YGaO3 (P63/mmc) by DFT-r2SCAN => me* in the ab plane 0.36 m_0, me* along c 0.43 m_0
intermetallic CaNiCuGa2 (#119) by DFT-r2SCAN => free-carrier plasma energy without interband screening 5.97 eV, minimum Drude plasma frequency over polarization directions 5.60 eV, energy of the lowest-lying plasmon 13.51 eV, plasmonic quality factor −ε1/ε2 at 633 nm 0.26, solar absorptance of an opaque sample 32 %, VLT (10 nm film) 31 %
Cu2MnSn (Fm-3m), (111) surface, ending in Sn over Cu by DFT-r2SCAN => electron work function 4.79 eV
magnesium scandium hafnium oxide MgSc2HfO (#123) by TPSS => average DOS within approximately ±0.2 eV of the Fermi level 0.609 states/eV per atom
lithium holmium oxide LiHoO2 (#14) by DFT-r2SCAN => elastic constant C44 60.3 GPa, elastic constant C55 63.6 GPa, elastic constant C66 52.8 GPa, elastic constant C15 39.3 GPa, elastic constant C25 3.1 GPa, elastic constant C35 26.7 GPa
intermetallic La2Mg4NiPt (#38) by DFT-r2SCAN => electronic density of states at the Fermi level N(EF) 0.55 per eV per atom
Na3Os5Pb2 (P4/nmm) by DFT-r2SCAN => ΔHf 0.14 eV/atom
TaPt2Se5Te (#8) by DFT (LDA) => average DOS within approximately ±0.4 eV of the Fermi level 0.334 states/eV per atom
intermetallic HfTaPt4 (#47) by DFT-r2SCAN => softest optical mode frequency at q = 0 (negative if unstable) 72.24 cm⁻¹
CuGaSeS (#25), (100) facet by DFT-r2SCAN => surface energy σ 0.53 J m-2
Bi2P4O13 (#15), point defect N_{O}, Wyckoff 4e, x = 0, y = 0.27, z = 0.25 by r²SCAN with HSE06 band edges => emission linewidth at 300 K for electron capture by the 0 charge state 0.91 eV
intermetallic Ca3Pd4In4 (#71) by DFT-r2SCAN => ε2^inter(3 eV) 9.4, ε2^inter(5 eV) 3.6
intermetallic Y2MgPd3 (#164) by DFT-r2SCAN => ε2^inter(0.5 eV) 102, ε2^inter(0.75 eV) 50, ε2^inter(1 eV) 30, ε2^inter(1.25 eV) 17, ε2^inter(1.5 eV) 9.7, ε2^inter(2 eV) 4.5
Si2BP (#122) by DFT-r2SCAN => Fröhlich electron-phonon coupling parameter for holes 0.105, polaron binding energy for holes 8.6 meV, hole-polaron mass m_pol 0.35 m_0, average LO phonon energy 82 meV
lithium cerium uranium selenide LiCeU2Se4 (#10) by DFT-r2SCAN => magnetic moment per atom 0.64 Bohr magnetons per atom
intermetallic UCu4Au (#216) by DFT-r2SCAN => ε2^inter(0.5 eV) 101, ε2^inter(0.75 eV) 61, ε2^inter(1 eV) 29, ε2^inter(1.25 eV) 11, ε2^inter(1.5 eV) 12, ε2^inter(2 eV) 19
intermetallic Ni2AuSn (#216) by DFT (LDA) => average DOS within approximately ±0.2 eV of the Fermi level 0.561 states/eV per atom, average Fermi velocity 6.323 10⁵ m/s
delafossite silver indium oxide (#166), uniaxially strained by +1.2% along [1-100] by HSEsol => V/N 14.4 Å³ per atom; vs measured: unstrained AgInO2 (R-3m): volume 14.63 Å³/atom (diffraction)
intermetallic PaCrAl (#12) by DFT-r2SCAN => mean imaginary dielectric constant ε₂ due to interband transitions at wavelengths of 800 to 2500 nm 45
Bi5O7I (Ibca) by DFT-HSE06 => calculated bandgap energy 3.70 eV; vs measured: band gap 2.59 eV (orthorhombic, powder, UV-Vis diffuse reflectance)
intermetallic TaV7 (#139), sheared by +1.5% between the [001] and [100] axes by DFT-HSE06 => average DOS within approximately ±0.2 eV of the Fermi level 1.257 states/eV per atom
sodium zinc germanide Na2ZnGe (#63) by DFT-r2SCAN => modulus of elasticity in shear 18.6 GPa, E-modulus 45.2 GPa, Poisson ratio (ν) 0.22, density 3.33 g/cm^3, K 26.3 GPa, universal anisotropy 1.1
intermetallic YGa2 (#141) by DFT-r2SCAN => electric field gradient Vzz at Y -0.06 ×10²¹ V/m², Y-site field-gradient asymmetry parameter 0.00, electric field gradient Vzz at Ga 1.08 ×10²¹ V/m², Ga-site field-gradient asymmetry parameter 0.10, absolute value of the nuclear quadrupole coupling constant of gallium 4.48 MHz, Ga NQR frequency ν_NQR (highest line) 2.24 MHz
alpha-TiPt by r²SCAN+rVV10 => ΔHf -0.99 eV/atom
intermetallic VIr6Rh (#123), point defect Fe_{Ir} (next to 8 Ir and 4 Rh), 1-in-24 replacement by DFT-PBEsol => average DOS within approximately ±0.4 eV of the Fermi level 0.928 states/eV per atom, DOS spin polarization near EF -1.93 %, total magnetic moment per cell 2.734 Bohr magnetons, largest atomic spin magnetic moment 2.504 Bohr magnetons
intermetallic Ti3IrCu2 (#65) by DFT-r2SCAN => per-atom electron population of the occupied Ti(3d) states 2.9, occupied Ti 3d band centre relative to EF -2.15 eV, per-atom electron population of the occupied Ir(5d) states 8.0, occupied Ir 5d band centre relative to EF -3.75 eV, per-atom electron population of the occupied Cu(3d) states 9.6, occupied Cu 3d band centre relative to EF -3.58 eV
Ba4In3Si (Pmm2) by DFT-r2SCAN => ΔHf -0.53 eV/atom
half-Heusler LiAlGe, point defect N_{Ge}, in the growth regime where the defect forms most readily by r²SCAN with HSE06 band edges => defect formation enthalpy with the Fermi energy at midgap 3.64 eV
strontium rhodium copper arsenide SrRhCuAs2 (#119) by DFT-r2SCAN => bulk modulus 52 GPa
barium manganese titanium oxide Ba2MnTiO6 (#166) by r²SCAN+U (remark: without LO-TO splitting) => maximum zone-center phonon frequency (no LO-TO splitting) 735 cm⁻¹
intermetallic NiIrIn2 (#123) by DFT-r2SCAN => spectral width of the hyperbolic regime 0.00 eV, mean imaginary dielectric constant ε₂ due to interband transitions at wavelengths of 800 to 2500 nm 29
Ti2VSb (Ama2) by DFT-r2SCAN => electronic density of states at the Fermi level N(EF) 1.02 per eV per atom